DFT results

| compound | symmetry | system | lab value | functional | remark | result |
|---|---|---|---|---|---|---|
| hexagonal TiZr<sub>2</sub> | P6/mmm | - | - | SOGGA | - | lowest optical phonon at the zone centre (negative if imaginary) 83.14 cm⁻¹ |
| TiNi2Ga | P4/mmm | - | - | LDA | - | lowest optical phonon at the zone centre (negative if imaginary) 147.9 cm⁻¹ |
| monoclinic SrGa<sub>4</sub>O<sub>7</sub> | C2/c | [001] axis strained uniaxially by +0.8% | - | HSE06 | - | longest distance from O to its first shell of neighbours 1.889 Å; mean transverse strain -0.218 % |
| monoclinic K<sub>3</sub>Cr<sub>2</sub>HfSe<sub>6</sub> | C2/m | - | - | r2SCAN+rVV10 | - | field gradient Vzz (Cr) -2.49 ×10²¹ V/m²; field gradient's asymmetry (Cr) 0.35; quadrupole coupling size (Cr) 9.02 MHz; highest NQR line (Cr) 4.60 MHz; field gradient Vzz (Hf) 6.18 ×10²¹ V/m²; field gradient's asymmetry (Hf) 0.66 |
| orthorhombic Cs<sub>4</sub>As<sub>3</sub> | Cmcm | - | - | r2SCAN+rVV10 | - | volume 39.9 Å³ per atom |
| hexagonal BaSrPd<sub>4</sub>Sn<sub>2</sub> | P-6m2 | - | - | r2SCAN | - | mean Bader basin volume (Ba) 29.0 Å³; mean Bader basin volume (Sr) 20.4 Å³; mean Bader basin volume (Pd) 24.3 Å³; mean Bader basin volume (Sn) 26.7 Å³ |
| Ba2InTcO6 | Fm-3m | - | - | r2SCAN | - | net moment 0.20 μB per atom |
| CaMo<sub>0.5</sub>Mn<sub>0.5</sub>O<sub>3</sub> | Pnma | random solid solution | - | r2SCAN+U | - | energy of formation -2.62 eV per atom |
| triclinic UTa<sub>2</sub>OS<sub>6</sub>Cl<sub>6</sub> | P-1 | - | - | r2SCAN+rVV10 shifted to the HSE06 gap | - | refractive index at long wavelengths 2.05; electronic permittivity 4.20; refractive index at 589 nm 2.11; birefringence at long wavelengths 0.062; birefringence at 589 nm 0.072; Abbe number 23 |
| rhombohedral Er<sub>2</sub>Fe<sub>17</sub>C<sub>3</sub> | R-3m | - | - | r2SCAN | - | resistivity times mean free path along worst axis 25.5 ×10⁻¹⁶ Ω m²; spin polarisation of current 53 % |
| orthorhombic U<sub>3</sub>Co<sub>2</sub>Ge<sub>7</sub> | Cmmm | - | - | r2SCAN | - | largest spin moment within a sphere 2.40 μB |
| C7H4AgBrO3 | P21/c | - | - | r2SCAN+rVV10 | - | electron mass within layers 7.8 m_e; electron density of states mass 6.9 m_e; effective density of conduction states at 300 K 4.5e+20 per cm³; distance to the next conduction band 0.00 eV; hole mass 6.4 m_e; hole mass within layers 6.3 m_e |
| monoclinic In<sub>2</sub>NpBr<sub>4</sub>Cl<sub>2</sub> | C2/m | - | - | r2SCAN+rVV10 | - | nearest neighbours (Np–Cl) 2.57 Å; nearest neighbours (Np–Br) 2.77 Å; nearest neighbours (In–Cl) 3.16 Å |
| CaCoZn2Ga | P4/mmm | - | - | r2SCAN | - | electrons per atom (filled shells, Co 3d) 8.1; band centre from the Fermi level (filled shells, Co 3d) -2.20 eV; electrons per atom (filled shells, Zn 3d) 10; band centre from the Fermi level (filled shells, Zn 3d) -7.36 eV; electrons per atom (filled shells, Ga 4s) 1.5; band centre from the Fermi level (filled shells, Ga 4s) -6.53 eV |
| monoclinic SrCuAlSe<sub>3</sub> | P2<sub>1</sub>/m | - | - | r2SCAN | - | field gradient Vzz (Sr) -2.29 ×10²¹ V/m²; field gradient's asymmetry (Sr) 0.90; quadrupole coupling size (Sr) 16.9 MHz; highest NQR line (Sr) 2.62 MHz; field gradient Vzz (Cu) -1.32 ×10²¹ V/m²; field gradient's asymmetry (Cu) 0.44 |
| monoclinic K<sub>2</sub>CoPt<sub>2</sub>O<sub>6</sub> | C2/m | - | - | r2SCAN+U | - | Curie Weiss temperature 0.90 K |
| monoclinic Sr<sub>3</sub>Pd<sub>3</sub>Ga<sub>8</sub> | C2/m | - | - | r2SCAN | - | energy of formation -0.58 eV per atom |
| tetragonal RbTl<sub>2</sub>Cu<sub>2</sub>F<sub>7</sub> | I4/mmm | - | - | r2SCAN+U | - | energy above hull 19 meV/atom; density 6.68 g/cm³; formation energy with spin-orbit coupling -2.080 eV/atom |
| GaGeO3 | P-31m | electrons | - | r2SCAN with spin–orbit coupling | - | Seebeck coefficient at 300 K (doping 1e+18 per cm³) -339 μV/K; Seebeck coefficient at 300 K (doping 1e+19 per cm³) -156 μV/K; Seebeck coefficient at 300 K (doping 1e+20 per cm³) -43 μV/K |
| PbMo6Se8 | R-3 | - | - | r2SCAN | - | mean Bader charge (Pb) 1.08 e; mean Bader charge (Mo) 0.85 e; mean Bader charge (Se) -0.77 e |
| AlBi2Se4 | R-3m | - | - | vdW-DF3-opt1 | - | energy of formation -0.41 eV per atom |
| L21 Ni<sub>2</sub>MnSn | - | - | saturation moment per atom 0.97 μB (low-temperature magnetization) | PBEsol | - | net moment 0.98 μB per atom |
| tetragonal LaCoNiAs<sub>2</sub> | I-4m2 | [001] axis strained uniaxially by -3% | - | HSE06 | doubtful | lowest optical phonon at the zone centre (negative if imaginary) 86.40 cm⁻¹ |
| tetragonal TaNiRuZn | I-4m2 | - | - | r2SCAN | - | mean Bader basin volume (Ta) 13.2 Å³; mean Bader basin volume (Ni) 12.8 Å³; mean Bader basin volume (Ru) 17.4 Å³; mean Bader basin volume (Zn) 11.6 Å³ |
| hexagonal YFe<sub>3</sub>Co<sub>2</sub> | P6/mmm | - | - | r2SCAN | - | mean Bader charge (Y) 1.68 e; mean Bader charge (Fe) -0.17 e; mean Bader charge (Co) -0.59 e |
| orthorhombic Ta<sub>4</sub>GaC<sub>2</sub> | Cmcm | - | - | r2SCAN | - | mean interband ε2 from 800 to 2500 nm 38 |
| tetragonal AgBi(SeO<sub>4</sub>)<sub>2</sub> | I-4 | - | - | r2SCAN | - | electronic permittivity 4.60; ionic permittivity 25.7; refractive index 2.15; birefringence 0.036; reflectance below the gap 0.133; electronic polarisability 20.1 Å³ per formula unit |
| hexagonal Ca<sub>2</sub>YCu<sub>9</sub> | P6<sub>3</sub>/mmc | - | - | r2SCAN | - | resistivity times mean free path along worst axis 19.2 ×10⁻¹⁶ Ω m² |
| rhombohedral CaMgSc<sub>4</sub>O<sub>8</sub> | R3m | - | - | r2SCAN | - | nearest neighbours (Sc–O) 2.00 Å; nearest neighbours (Mg–O) 2.02 Å; nearest neighbours (Ca–O) 2.26 Å |
| cubic Y<sub>4</sub>PtGa<sub>12</sub> | Im-3m | - | - | r2SCAN | - | bulk modulus 88 GPa |
| monoclinic LiMgHgF<sub>6</sub> | C2/c | - | - | r2SCAN | - | hole mass (at 2° from [10−1]) 3.0 m_e; hole mass (along b) 4.4 m_e; hole mass (at 30° from the normal to the bc plane) 13 m_e |
| tetragonal Cs<sub>2</sub>CaH<sub>4</sub> | I4/mmm | neutral vacant H site (1-fold site), 35-site supercell | - | PBEsol | - | net spin moment of the cell 1 μB; largest spin moment on one atom 0.033 μB |